Calculations on Ba2MgWSe6 (Fm-3m) with PBEsol yield a lowest optical phonon at the zone centre (negative if imaginary) of -59.73 cm⁻¹.
With HSE06, we obtain for InAl3As4 (P-43m) a calculated smallest direct gap of 2.191 eV.
Calculations on Mo2H (P-31m) with PBEsol yield an energy of formation of 0.14 eV per atom.
With HSE06@PBE, we obtain for MgZnW2O8 (P2) a calculated smallest direct gap of 4.942 eV.
Calculations on Li2SiTeO6 (P-31c) with HSE06 yield a calculated band gap of 5.75 eV.
Calculations on the neutral O interstitial in YHg (Pm-3m) (32-atom supercell) with PBEsol yield a density of states within about 0.4 eV of the Fermi level of 0.833 states/eV per atom.
Calculations on KOsO3F3 (R3) with r²SCAN+rVV10 yield a calculated least direct gap of 3.07 eV.
With r²SCAN+rVV10, we obtain for CoTh2N3 (Immm) a density of 11.19 g/cm³, an energy above competing phases of -24 meV/atom, a cohesive energy of 6.85 eV/atom and a states at Fermi level of 0.20 per eV per atom.
Calculations on SiGe (P-3m1) with GFN1-xTB (tight binding) yield a volume of 23.1 Å³ per atom.
With r2SCAN, we obtain for Hg3S2Cl2 (F222) a net moment of 0.00 μB per atom.
Experiment gives CuBr (F-43m) a hole mass of 1.4 m_e (weighted average). Calculations on copper monobromide (P6_3mc) with PBE yield a hole mass (harmonic mean over directions) of 0.489 m_e.
With r²SCAN+rVV10, we obtain for Rb4RaPu3O12 (Cm) a bulk modulus of 58 GPa.
With the Bethe-Salpeter equation (on r²SCAN's bands), we obtain for Li2HfTeO6 (R3) a binding energy of the lowest singlet exciton by the Bethe-Salpeter equation of 1.071 eV, a height of the first bright exciton above the lowest singlet of 464 meV, a total oscillator strength of the first bright exciton of 0.28 per nm³, a best-polarised oscillator strength of the first bright exciton of 0.4 per nm³ and a height of the lowest singlet exciton above the lowest triplet of 253.3 meV.
As measured, PbS (galena, Fm-3m) at ambient pressure has a bulk modulus of 59.3 GPa (single crystal, 298 K, from single-crystal elastic constants). With LDA, we obtain for galena (lead monosulfide) (Fm-3m) (P = 3 GPa) a bulk modulus of 78 GPa.
With PBEsol, we obtain for SrCaHg2 (Fm-3m) an energy of formation of -0.58 eV per atom.
With PBEsol, we obtain for RhCuIn2 (P4/mmm) a volume of 16.3 Å³ per atom.
Calculations on a sheet of PbBr2 (Cmce) (2 layers) with LDA yield a cleavage energy of 0.15 J/m².
Measurements on C (Fd-3m) find a smallest direct gap of 7.3 eV (diamond, Γ25'v to Γ15c). With HSE06, we obtain for diamond (carbon) a calculated smallest direct gap of 7.023 eV.
Calculations on SrMg3Si (P4/nmm) with r2SCAN yield a phonon-limited resistivity at 300 K along the best direction of 16.08 μΩ cm, a ratio of the highest to the lowest resistivity by direction of 8.69, a phonon-limited resistivity at 77 K by Ziman's formula in r2SCAN of 3.09 μΩ cm, a rise of the phonon-limited resistivity with temperature at 300 K in r2SCAN of 0.372 % per K, a Drude lifetime of the electrons at 300 K in r2SCAN of 19.1 fs and a plasma energy in r2SCAN of 3.35 eV.
Calculations on a two-dimensional structure of ZrSnSe4 (P2/m) (1-layer) with LDA yield a cleavage energy of 0.26 J/m².
Calculations on Hf2GeAs3 (P-4m2) with r2SCAN yield a volume of 18.6 Å³ per atom.
Calculations on niobium dicarbide (P6/mmm) (in the NbB2 lattice) with PBE yield a density of states within about 0.2 eV of the Fermi level of 0.519 states/eV per atom and a mean Fermi velocity of 7.483 10⁵ m/s.
With r²SCAN+rVV10, we obtain for Sb3O2ClF4 (P-1) a density of 4.61 g/cm³, an energy above competing phases of 23 meV/atom and a cohesive energy of 3.86 eV/atom.
Calculations on CeCuF6 (C2/m) with r²SCAN+rVV10 yield a net moment of 0.00 μB per atom.
With an independent-particle absorption spectrum (r²SCAN+rVV10, shifted to HSE06's gap), we obtain for Sr2Cd2P2Te (R-3m) (gap: HSE06, wavelength: 589, thickness: 500) a calculated height of the onset of absorption above the band gap of 0.27 eV, a spread of the onset of absorption between polarisations of 0.15 eV, an absorption coefficient at 589 nm of 3.77 per μm, a limiting solar efficiency of a film 500 nm thick of 23.0 %, a refractive index at 589 nm of 3.26 and a birefringence at 589 nm of 0.174.
Calculations on Cs2LiBiBr6 (Fm-3m) (temperature: 300, bands: hse06, carriers: holes, doping: 19) with perturbation theory (r²SCAN) yield an electronic permittivity, as AMSET was given it of 3.6.
Experiment gives TiNiSi (Pnma) a volume of 13.19 Å³/atom (diffraction). With PBEsol, we obtain for TiNiSi (F-43m) a volume of 14.0 Å³ per atom.
With r²SCAN+rVV10, we obtain for Ti7C3O5 (P3m1) a volume of 10.3 Å³ per atom.
Calculations on WTaNb2C4 (P4/mmm) with PBEsol yield a bulk modulus of 344 GPa.
With SevenNet-l3i5 (machine-learned potential), we obtain for InAuPdSn (P3m1) a bulk modulus of 81 GPa.
With PBEsol, we obtain for NdSbTe (P4/nmm) (wavelength: 633, thickness: 10) a least plasma energy over polarisations of 1.66 eV, a reflectance at 633 nm of 32 %, a plasmonic quality −ε1/ε2 at 633 nm of 0.00, a lightness L* of 68, a redness a* of -6 and a yellowness b* of -6.
Calculations on the (110) surface of B2 rhodium aluminide (Pm-3m) (film thickness 4.2 Å) with optB86b-vdW yield a density of states within about 0.2 eV of the Fermi level of 0.582 states/eV per atom.